half-Heusler MgNiSb by DFT-LDA => softest optical mode frequency at q = 0 (negative if unstable) 184.2 cm-1, αV/3 (300 K) 12.51 ×10⁻⁶ K⁻¹, average Grüneisen parameter at 300 K 1.702, heat capacity at 300 K under constant pressure 71.97 J/(mol K), third-law entropy at 298.15 K 93.18 J/(mol K)
lithium borofluoride (LiBF4) (space group I4_1/amd, #141) by a learned potential, harmonic, at constant volume, on a structure that the potential relaxed and DFT didn't => constant-volume heat capacity CV at 298 K (MLIP, harmonic approximation) 105.0 J/(mol K)
antifluorite dimagnesium germanide (Mg2Ge) (space group Fm-3m, #225) by DFT (PBEsol) => softest optical mode frequency at q = 0 (negative if unstable) 217.4 cm-1, αV/3 (300 K) 15.43 ×10⁻⁶ K⁻¹, average Grüneisen parameter at 300 K 1.377, heat capacity at 300 K under constant pressure 70.65 J/(mol K), third-law entropy at 298.15 K 88.86 J/(mol K); vs measured: linear thermal expansion coefficient = 15 10⁻⁶/K (300 K), Grüneisen parameter = 1.46 (polycrystal, 295 K, macroscopic value from thermal expansion and calorimetry), heat capacity = 16.62 cal/(mol K) (298 K), standard entropy = 20.67 cal/(mol K) (298 K)
YRu2Si2 (space group I4/mmm) by PBEsol, quasi-harmonic to first order, at constant pressure, with the electrons' part, if any => Cp at 300 K (PBEsol) 112.5 J/(mol K)
CdSc2Se4 (space group I-4) by PET-OMAD-S (machine-learned potential) => softest optical mode frequency at q = 0 (negative if unstable) 49.42 cm-1, αV/3 (300 K) -4.612 ×10⁻⁶ K⁻¹, average Grüneisen parameter at 300 K -0.225, heat capacity at 300 K under constant pressure 165.06 J/(mol K), third-law entropy at 298.15 K 285.74 J/(mol K)
titanium iron silicide (TiFe6Si) (space group P4/mmm, #123) by a learned potential, harmonic, at constant volume, on a structure that the potential relaxed and DFT didn't => constant-volume heat capacity CV at 298 K (MLIP, harmonic approximation) 179.2 J/(mol K)
antiperovskite Sr3SnO (space group Pm-3m, #221) by DFT (PBEsol) => αV/3 (300 K) 15.21 ×10⁻⁶ K⁻¹, average Grüneisen parameter at 300 K 1.496, heat capacity at 300 K under constant pressure 121.10 J/(mol K), third-law entropy at 298.15 K 194.95 J/(mol K)
calcium nickel silicide (CaNi2Si2) (space group I4/mmm, #139) by DFT (PBEsol) => softest optical mode frequency at q = 0 (negative if unstable) 141.9 cm-1, αV/3 (300 K) 11.78 ×10⁻⁶ K⁻¹, average Grüneisen parameter at 300 K 1.617, heat capacity at 300 K under constant pressure 114.95 J/(mol K), third-law entropy at 298.15 K 131.10 J/(mol K)